First-principles data

At the r2SCAN level, Ag9BaCa2 (No. 166) shows a CIELAB lightness L* of 91, a CIELAB a* of -1, a color parameter b* of 8 and a C* of 8.

At the r2SCAN level, an iron substitutional on palladium in Pd3Se8 (No. 148) (1 in 9) shows a substitution energy E_sub of 0.14 eV.

At the LDA level, B4Fe3Mn (No. 25) shows a min. optical phonon freq. at Γ (imag. as negative) of 174.6 1/cm.

According to HSE06, the oxygen vacancy in zinc orthostannate (Zn2SnO4) (No. 65) (site 4j at 0 0.28 0.5) (remark: further charges may be stable) has a (2+/0) defect level above the top of the valence band of 1.87 eV and a (2+/0) defect level below the bottom of the conduction band of 0.61 eV.

At the PBEsol level, Cl2Cs2F4S (No. 87) (remark: without LO-TO splitting) shows a highest optical phonon frequency at Γ of 485 1/cm.

At the LDA level, Ga2Mg2Se3Te2 (No. 164) shows a formation energy per atom of -0.78 eV per atom.

At the r2SCAN+U level, HTB-iron(III) fluoride shows a maximum phonon frequency of 653 1/cm, a zone-center wavenumber ν_LO of the highest longitudinal mode of 653 1/cm, a phonon band center of 293 1/cm, a θ_D (from mean phonon frequency) of 561 K, a width of the largest phonon bandgap of 67 1/cm and an E_ZPE of 54.4 meV per atom.

According to r2SCAN+U, Co3Li4Ni5O16 (No. 8) has an average atomic basin volume of lithium from Bader analysis of 2.8 Å^3, an average atomic basin volume of nickel from Bader analysis of 7.6 Å^3, an average atomic basin volume of cobalt from Bader analysis of 6.7 Å^3 and an average atomic basin volume of oxygen from Bader analysis of 11.5 Å^3.

According to the study of adsorption in HSE06+D4 (starting from r2SCAN's structures), the (001) surface of N-Nb2O5 (C2/m) has an adsorption energy E_ads of CO calculated using HSE06 with the D4 dispersion correction of -0.33 eV.

At the r2SCAN with HSE06 band edges level, a mercury self-interstitial in ordered Hg0.5Zn0.5S (No. 31) (in the growth that favours it most) (remark: further charges may be stable) shows an E_form (E_F at midgap) of 1.44 eV.

According to r2SCAN+rVV10 with HSE06 band edges, a samarium substitutional on silver in AgK2S4Sb (No. 34) (site 2a at 0 0 0.51, in the growth that favours it most) (remark: further charges may be stable) has an E_f(q = +2, E_F = E_VBM) of 1.02 eV, an E_f(q = +1, E_F = E_VBM) of 1.82 eV and an E_f(q = 0, E_F = E_VBM) of 2.68 eV.

According to r2SCAN with HSE06 band edges, SnP3 on AlN(000-1) (remark: this method failed its lab check) has a Schottky barrier Φ_n of 2.02 eV and a Schottky barrier Φ_p of 3.59 eV.

At the r2SCAN+rVV10 level, C12H19Cl3N2O (No. 1) shows a CBM effective mass of 14.00 m_0.

At the r2SCAN+U level, NiO12P3Ti2 (No. 167) shows a bulk modulus B_0 of 146 GPa.

According to LDA, InNSc2Ti (No. 123) (remark: doubtful: it includes the strain energy of another functional's geometry) has a ΔH_mix relative to Ti3InN (Pm-3m) and Sc3InN (Pm-3m) of 25.00 meV per atom.

According to HSE06, F on O's site next to a vacancy of O in theta-Al2O3 (C2/m) (remark: at or just beyond a band edge in HSE06) has a (-/2-) defect level above the top of the valence band of 6.91 eV and a (-/2-) defect level below the bottom of the conduction band of -0.34 eV.

According to r2SCAN, the Pr5Sn3(0001) surface (No. 193) (top layer Pr3Sn3, then 2 Pr and, on the other side, top layer 2 Pr, then Pr3Sn3) has an averaged surface energy E_surf of 0.86 J/m2 and an average of the principal surface stresses (mean of both faces, tension positive) of 0.0 N/m.

At the PBEsol level, Ta substituting for Zr in Hf2ZrRhAu2Al3 (Amm2) (1 in 4) shows a substitution energy E_sub of 1.37 eV.

According to r2SCAN, Na4Cu(P3O9)2·4H2O (No. 2) has an elastic constant C44 of 18.7 GPa, an elastic constant C55 of 17.7 GPa, an elastic constant C66 of 20.2 GPa, an elastic constant C14 of -6.0 GPa, an elastic constant C15 of 6.0 GPa and an elastic constant C16 of -6.6 GPa.

At the HSE06 level, gallium dibromide (GaBr2) (No. 12) (remark: doubtful: it includes the strain energy of another functional's geometry) shows a ΔE relative to Cm of -22.74 meV per atom.

At the r2SCAN with HSE06 band edges level, a sulfur-on-cadmium antisite in wurtz-stannite Ag2CdS4Si (in the growth that favours it most) shows an E_f(q = 0, E_F = E_VBM) of 1.42 eV, an E_f(q = -1, E_F = E_VBM) of 2.48 eV and an E_f(q = -2, E_F = E_VBM) of 3.83 eV.

At the isotropic Eliashberg theory in r2SCAN level, ScTc2 (Fd-3m) (spin-orbit: if heavy) shows a superconducting T_c within the isotropic approximation to Eliashberg theory of 13.1 K. In the lab, ScTc2 (P63/mmc) shows a superconducting temperature of 10.9 K.

At the PBEsol level, CaSi4U (No. 15) shows a calculated density of 5.873 g cm⁻³, an avg. NN distance r_NN of 2.541 Å, an a-axis lattice constant of 7.964 Å, a b of 7.965 Å, a unit-cell parameter c of 14.45 Å and a cell angle beta (conventional cell) of 105.5 degrees.

According to r2SCAN, Ga2NTi2 (No. 12) has a calculated density of 6.07 g cm⁻³, an energy above the convex hull of competing phases of 144 meV per atom, a cohesive energy of the solid of 4.91 eV per atom and an electronic DOS g(E_F) of 0.61 per eV per atom.

At the r2SCAN+rVV10 level, Bi2Ca2Mg (No. 36) shows an upper limit on the depth of the polar energy well of 33.8 meV per atom and an excess energy of the non-polar reference phase over the polar crystal of 33.8 meV per atom.

According to r2SCAN, Zr5Sn3Sb (P63/mcm) has an elastic constant C11 of 213 GPa, an elastic constant C12 of 72.6 GPa, an elastic constant C13 of 56.4 GPa, an elastic constant C33 of 208 GPa and an elastic constant C44 of 64.8 GPa.

According to r2SCAN, Rh7Sb (No. 225) (remark: metallic, and in good metals electrons carry most of the heat) has a B/G ratio of 2.02, a compressional wave velocity of 5.88 km/s, a transverse elastic wave velocity v_t of 3.21 km/s, an average elastic wave velocity v_m of 3.58 km/s, a characteristic Debye temperature Θ of 438 K and a minimum phonon thermal conductivity of 1.2 W/m-K.

According to HSE06, NaFeTi3O8 (Cm) has a magnetic moment per atom of 0.00 μB per atom.

According to r2SCAN+rVV10, S5Zn3Zr (No. 51) has a calculated density of 4.10 g cm⁻³, an energy above the convex hull of competing phases of 61 meV per atom and a cohesive energy of the solid of 4.12 eV per atom.

According to r2SCAN, B24CMg2 (No. 118) has a largest component of the Pockels tensor of 0.39 pm/V, a maximum n³r of 8.54 pm/V and a highest n³r normalized by the relative permittivity in the field direction of 0.84 pm/V.

At the HSE06 + SOC level, holes in Sr4PtO6 (R-3c) (remark: The holes are so heavy that they may hop rather than move in bands, which the calculation assumes) shows a thermoelectric power at 300 K and a carrier density of 1e+18 cm⁻³ of 751 uV/K, a thermoelectric power at 300 K and a carrier density of 1e+19 cm⁻³ of 553 uV/K, a thermoelectric power at 300 K and a carrier density of 1e+20 cm⁻³ of 354 uV/K and a thermoelectric power at 300 K and a carrier density of 1e+21 cm⁻³ of 155 uV/K.

At the r2SCAN level, a Zr2Pd/InAlAs2(110) Schottky contact shows an energy per unit interface area of -0.08 J/m2.